Formula, Space group, System, Theory, Remark, Result, measured
LTT Nd₂NiO₄, -, -, HSE06, 4f moments left out, maximum absolute site-projected moment within Ni spheres 1.63 μ_B, "ordered moment = 1.59 μB (low-temperature tetragonal (LTT) Ruddlesden-Popper, powder, for Ni, 1.5 K, earlier experiment)"
Ni2Ir5Au2, P-3m1, -, r2SCAN, -, theoretical density 19.06 g/cm³; energy above the lowest-energy combination of other phases 72 meV per atom; atomisation energy per atom 5.69 eV atom⁻¹; DOS at EF 0.81 per eV per atom, -
La₇Al, "Fm-3m, No. 225", -, r2SCAN, -, Drude plasma frequency 3.18 eV; √⟨v_F²⟩ 3.45 ×10⁵ m/s; interconnect figure of merit ρλ 17.6 ×10⁻¹⁶ Ω m², -
CsLiFeCl4, P-1, -, HSE06, -, maximum absolute site-projected moment within Fe spheres 3.56 μ_B, -
SrAu₉Al₂, "I4₁/amd, No. 141", -, r2SCAN, -, density of states at the Fermi level with spin-orbit coupling 0.33 per eV per atom, -
TlYIn₂Cl₆, "P2₁/c, No. 14", -, r2SCAN+rVV10, -, calculated smallest same-k valence-to-conduction gap with SOC 3.09 eV, -
V₂FeGe, "Ama2, No. 40", -, r2SCAN, -, elastic constant C44 137 GPa; elastic constant C55 96.3 GPa; elastic constant C66 87.2 GPa, -
Ga₄GeSb₂Se, "I-42m, No. 121", at a temperature of 600 K, r2SCAN+rVV10, -, cubic-to-harmonic force ratio in percent at classical thermal displacements 25; four-phonon share of heat-carrying phonon scattering in per cent 19; wave-like tunneling share of κL in percent 3, -
K₆OTe₂, "P-3m1, No. 164", -, r2SCAN, -, "average lattice thermal conductivity at 300 K 0.817 W m-1 K-1; basal-plane (⊥ c) lattice thermal conductivity at T = 300 K 0.802 W m-1 K-1; κL,c(300 K) 0.848 W m-1 K-1; isotropic average of the lattice thermal conductivity tensor at 300 K in the absence of isotopic disorder 0.819 W m-1 K-1", -
BiMgO2F, P4mm, -, r2SCAN, -, elastic constant C11 170 GPa; elastic constant C12 87.9 GPa; elastic constant C13 39.3 GPa; elastic constant C33 50.4 GPa; elastic constant C44 22.3 GPa; elastic constant C66 97.6 GPa, -
ZrTiTe₄, "P2/m, No. 10", -, r2SCAN, -, λe-ph 0.35; relative contribution of the three lowest phonon branches to λ 20 %; Tc 0.00 K; Tc (anisotropic) 0.20 K; renormalized Sommerfeld coefficient γ0(1 + λep) 5.6 mJ/(K² mol of formula units); density of states at the Fermi level for both spins 0.29 per eV per atom, -
Li₃PtRh₃O₈, "R-3m, No. 166", -, r2SCAN, -, CBM effective mass 1.20 m₀, -
NiPd2Bi4, C2/m, -, r2SCAN, -, nickel 3d density of states at the Fermi energy per eV per nickel atom 0.61; palladium 4d density of states at the Fermi energy per eV per palladium atom 0.20; bismuth 6s density of states at the Fermi energy per eV per bismuth atom 0.047; bismuth 6p density of states at the Fermi energy per eV per bismuth atom 0.48, -
RbVO₂(SO₄)·3H₂O, "P2₁, No. 4", -, r2SCAN, signs depend on the cell's orientation, e34 -0.08 C/m2; e36 0.14 C/m2, -
PbTcO₄Cl, "Pmn2₁, No. 31", -, r2SCAN, -, energy above hull (E_hull) 0.0 meV per atom; atomisation energy per atom 4.61 eV atom⁻¹; theoretical density 5.55 g/cm³; DFT+SOC formation energy -1.457 eV atom⁻¹, -
Rb₂BaCr₂O₈, "R-3m, No. 166", -, r2SCAN+U, -, bulk modulus B 40 GPa, -
YRh₃Ga₂, "P6/mmm, No. 191", -, HSE06, -, min. optical phonon freq. at Γ (imag. as negative) -27.91 cm⁻¹, -
Fe₃Al₂B₂(001) surface, "P2/m, No. 10", Al termination above Fe, r2SCAN, -, workfunction 4.05 eV, -
monoclinic LaVO₄, -, holes in the valence band, r2SCAN + SOC, -, thermoelectric power at 600 K and a carrier density of 1e+18 cm⁻³ 763 μV K⁻¹; thermoelectric power at 600 K and a carrier density of 1e+19 cm⁻³ 564 μV K⁻¹; thermoelectric power at 600 K and a carrier density of 1e+20 cm⁻³ 367 μV K⁻¹; thermoelectric power at 600 K and a carrier density of 1e+21 cm⁻³ 176 μV K⁻¹, -
Rb3TlCl6, P21/c, -, r2SCAN+rVV10, -, elastic constant C44 9.8 GPa; elastic constant C55 9.4 GPa; elastic constant C66 8.1 GPa; elastic constant C15 -0.7 GPa; elastic constant C25 0.8 GPa; elastic constant C35 0.6 GPa, -
HoErTaB6, P6mm, (10-12) surface, r2SCAN+rVV10, -, surface formation energy 2.97 J/m², -
MnPt₆Sn, "P4/mmm, No. 123", -, r2SCAN, -, "width of the energy range where the principal components of Re ε differ in sign 0.00 eV; mean ε2 over 800–2500 nm (interband only, no Drude term) 32", -
CsLi2Cl3, Pbcn, -, r2SCAN+rVV10, -, calculated band gap 6.20 eV, -
AgGaSSe, R3m, -, r2SCAN+D3(BJ), -, min. optical phonon freq. at Γ (imag. as negative) -26.23 cm⁻¹, -
ordered CaSe₀.₂₅S₀.₇₅, "P2/c, No. 13", at a temperature of 300 K, r2SCAN, -, intragrain lattice thermal conductivity along a for a grain size of 100 nm 5.3 W m-1 K-1; lattice contribution to the thermal conductivity along b within one grain of size 100 nm 5.0 W m-1 K-1; κL ∥ c (within one 100 nm grain) 5.6 W m-1 K-1, -
Mg2Pt3Zn, P-3m1, -, r2SCAN, elastically unstable, elastic constant C11 212 GPa; elastic constant C12 151 GPa; elastic constant C13 91.3 GPa; elastic constant C33 274 GPa; elastic constant C44 -25.1 GPa; elastic constant C14 -81.2 GPa, -
KZnHgAlS₄, "C2, No. 5", -, r2SCAN, -, mean atomic volume 23.9 Å3/atom, -
SrSc₂Pt₂, "I4/mmm, No. 139", -, r2SCAN, -, product of resistivity and electron mean free path along the least favourable axis 26.9 ×10⁻¹⁶ Ω m², -
C₂₆H₃₆N₄O₆, "P-1, No. 2", -, r2SCAN+rVV10, -, mean atomic volume 8.3 Å3/atom, -
Sr3Pd2Cu2Ge4, Immm, -, r2SCAN, -, absorptive part of the interband relative permittivity at 3 eV 7.2; absorptive part of the interband relative permittivity at 5 eV 6.3, -
KCrP₂Se₄S₃, "C2, No. 5", -, r2SCAN+rVV10, -, energy separation to the next valence band of the same spin 0.00 eV, -
La8Ge3PTe4, R-3m, -, r2SCAN+rVV10, -, product of resistivity and electron mean free path along the least favourable axis 54.8 ×10⁻¹⁶ Ω m², -